Simulation summary

- Nb7Ta2 [No. 12]: PET-OMAD-S (machine-learned potential) volume per atom 18 Å³/atom
- Sc2ZnS4 [No. 123]: r²SCAN volume per atom 19 Å³/atom
- La5CO4 [No. 87]: r²SCAN volume per atom 18 Å³/atom
- Nb2Mo5 [C2/m]: HSE06 volume per atom 16 Å³/atom
- Sn8SiC7 [No. 156], at 2 GPa: r2SCAN+rVV10 volume per atom 17 Å³/atom
- C5H2BrI2N [No. 62]: r2SCAN+rVV10 volume per atom 18 Å³/atom
- Sn2InTe [No. 164]: r2SCAN+rVV10 volume per atom 36 Å³/atom
- Fe14GaSi [P4/mmm]: r²SCAN volume per atom 12 Å³/atom
- pyrochlore lutetium titanate: r²SCAN volume per atom 11 Å³/atom
- IrScO4 [No. 14]: r²SCAN volume per atom 11 Å³/atom
- LaMg4Ir2 [P42/mnm]: r²SCAN volume per atom 20 Å³/atom
- NbNi3Zn2 [P4/mmm]: r²SCAN volume per atom 12 Å³/atom
- PSeCl [No. 156]: HSE06+D3 volume per atom 22 Å³/atom
- CaCu2GeTe4 [No. 121]: HSE03 volume per atom 31 Å³/atom
- Co [P4132], -3% biaxial strain in the (110) plane: PBEsol volume per atom 10 Å³/atom [observed: unstrained Co (Fm-3m): volume = 11.13 Å³/atom (diffraction)]
- BaAsO3 [R3m]: PBEsol volume per atom 17 Å³/atom
- PbGe8C [No. 160]: SCAN+rVV10 volume per atom 22 Å³/atom
- La4S2Br3 [P-3m1]: r2SCAN+rVV10 volume per atom 29 Å³/atom
- OsRb3Br2F6 [No. 164]: r²SCAN volume per atom 24 Å³/atom
- cuprous oxide (Cu2O) [No. 224], at 8 GPa: PBEsol volume per atom 12 Å³/atom [observed: Cu2O (Pn-3m) at ambient pressure: volume = 12.96 Å³/atom (diffraction)]
- LaGa3(BO3)4 [R32]: r²SCAN volume per atom 10 Å³/atom
- PtCu6O8 [No. 71]: r2SCAN+U volume per atom 12 Å³/atom
- B1 scandium monosulfide, -1.5% uniaxial strain along [001]: LAK volume per atom 18 Å³/atom [observed: unstrained ScS (Fm-3m): volume = 17.23 Å³/atom (diffraction)]
- C18H12N2O2 [P-1]: r2SCAN+rVV10 volume per atom 9 Å³/atom